{"compound": "strontium metaniobate", "space_group": "#14", "method": "GW (G0W0 from r2SCAN)", "theoretical least direct gap [eV]": 4.87, "quasiparticle weight at valence top": 0.74, "quasiparticle weight at conduction bottom": 0.79, "theoretical band gap with spin-orbit coupling [eV]": 4.86, "theoretical least direct gap with spin-orbit coupling [eV]": 4.86, "observed": "band gap 4.18 eV (powder, UV-vis diffuse reflectance absorption edge)"}
{"compound": "Cr3Mg2ScSe8", "space_group": "#166", "method": "r2SCAN and PBEsol+U", "static dielectric constant": 14}
{"compound": "Mn2Na14O9", "space_group": "#147", "method": "r2SCAN+U", "bulk over shear modulus": 1.75, "longitudinal sound speed [km/s]": 6.12, "transverse sound speed [km/s]": 3.48, "mean sound speed [km/s]": 3.87, "Debye temperature [K]": 477, "minimum lattice thermal conductivity [W/(m K)]": 1.2}
{"compound": "ordered Mg0.75Cd0.25O", "space_group": "#47", "system": "T/K = 300", "method": "r2SCAN meta-GGA", "lattice thermal conductivity [W/(m K)]": 8.4, "isotopically pure lattice thermal conductivity [W/(m K)]": 8.5, "lattice thermal conductivity in 100 nm grains [W/(m K)]": 5.5, "lattice thermal diffusivity [mm²/s]": 2.6, "isochoric heat capacity [MJ/(m³ K)]": 3.17, "heat capacity weighted anharmonic linewidth percent of frequency": 2.7}
{"compound": "ordered K0.5Li0.5PO3", "space_group": "#15", "method": "r2SCAN meta-GGA", "electron density of states mass [m_e]": 0.56, "effective density of conduction states at 300 K [per cm³]": 1.1e+19, "distance to the next conduction band [eV]": 0.88, "hole mass [m_e]": 42, "hole density of states mass [m_e]": 12, "effective density of valence states at 300 K [per cm³]": 1.1e+21}
{"compound": "CuGa2Pd4Sc", "space_group": "#123", "method": "r2SCAN meta-GGA", "lattice constant a [Å]": 4.380, "lattice constant c [Å]": 6.190}
{"compound": "SiC", "space_group": "F-43m", "system": "N migration by the vacancy mechanism, 3C, on C's site, paired with a vacancy of C, charge +1", "method": "HSE06 hybrid DFT", "migration barrier (in all three dimensions) [eV]": 4.04, "top of the highest hop in which the guest moves [eV]": 3.66}
{"compound": "Ag2CuRhCl6", "space_group": "P1", "method": "r2SCAN+rVV10", "electron mass (at 24° from [111]) [m_e]": 0.63, "electron mass (at 11° from b) [m_e]": 1.5, "electron mass (at 16° from [1−1−1]) [m_e]": 9.1}